Simulation summary

compound & space group & case & functional & remark & result & expt. \\
\hline
BaGaSnH & No. 156 & - & PET-OMAD-S (machine-learned potential) & - & Voigt–Reuss–Hill shear modulus 26.14 GPa; aggregate Young's modulus Y (VRH) 64.27 GPa; second-order elastic constant C11 93.39 GPa; second-order elastic constant C12 24.30 GPa; second-order elastic constant C13 24.80 GPa; second-order elastic constant C33 44.00 GPa & - \\
Rb₂CuRhCl₆ & No. 225 & - & r2SCAN+rVV10 & - & cell volume per atom 22.7 A^3/atom & - \\
ordered AlAs₀.₅P₀.₅ & No. 166 & - & PET-OMAD-S (machine-learned potential) & - & ΔEf -0.30 eV per atom & - \\
BaSiF6 & R-3m & - & r2SCAN+rVV10 & - & lowest zone-center optical phonon frequency -41 cm^-1; frequency of the highest optical mode at the Γ point (LO–TO splitting included) 828 cm^-1 & - \\
W₂MoS₅Te & No. 8 & two-dimensional (2D) nanosheet, 2 layers & PBE+D3(BJ) & - & energy of cleavage 0.58 J/m2 & - \\
L10 FePt & - & - & phonons alone in PBEsol, with the spins held in order, at 300 K & - & phonon-limited electrical resistivity at 300 K 3.91 uOhm cm; electron MFP for e-ph scattering ℓe-ph(300 K) 34.9 nm & - \\
ScIn₃O₆ & No. 146 & on the lattice of In3GaO6 & PBEsol & doubtful & hole effective mass mh* harmonically averaged over directions 1.782 m_e & - \\
HfWC & No. 156 & - & SevenNet-0 (machine-learned potential) & - & Voigt–Reuss–Hill shear modulus 75.65 GPa; aggregate Young's modulus Y (VRH) 206.1 GPa; second-order elastic constant C11 345.3 GPa; second-order elastic constant C12 174.8 GPa; second-order elastic constant C13 199.1 GPa; second-order elastic constant C33 422.6 GPa & - \\
MgPdAl & No. 129 & - & r2SCAN, for the best-conducting or the mean polarisation & - & ħω_p of the lowest plasmon (most conductive polarisation or polarisation average) 13.82 eV & - \\
Ta₂C & - & (10-10) surface slab, about 8 Å thick & PBE & - & DOS near EF (about ±0.2 eV) 0.857 states/eV per atom & - \\
AlAs & - & -0.75% biaxial strain in the (110) plane & CHGNet 0.3.0 (machine-learned potential) & - & E(ε) − E(0) 0.356 meV per atom; mean in-plane stress (negative in compression) -0.471 GPa & - \\
AlN & - & +2.4% biaxial strain in the (0001) plane & PBEsol & - & lowest zone-center optical phonon frequency (negative if imaginary) 242.6 cm^-1; directionally averaged lattice thermal conductivity κL at 300 K 236.2 W m⁻¹ K⁻¹; κph(300 K) perpendicular to the c axis 238.4 W m⁻¹ K⁻¹; phonon thermal conductivity along the c-axis at 300 K 231.8 W m⁻¹ K⁻¹; average lattice thermal conductivity of the isotopically pure crystal at 300 K 236.4 W m⁻¹ K⁻¹ & unstrained AlN (P63mc): thermal conductivity = 180 W/(m K) (ceramic, sintered); unstrained AlN (hexagonal, P63mc): thermal conductivity = 285 W/(m K) \\
U2AsN2 & P-3m1 & - & r2SCAN & - & bulk modulus K 132 GPa & - \\
epsilon-Ti₂N & No. 136 & +1.2% biaxial strain in the (001) plane & AM05 & - & calculated band gap 0.00 eV & - \\
double perovskite Ba₂MgMoO₆ & - & - & HSE06 & - & calculated minimum direct band gap 3.51 eV & band gap = 2.7 eV (powder, diffuse reflectance) \\
NaSnF₃ & No. 148 & - & rev-vdW-DF2 & - & mass density 3.39 g cm⁻³; formation energy with respect to competing phases 27 meV per atom & - \\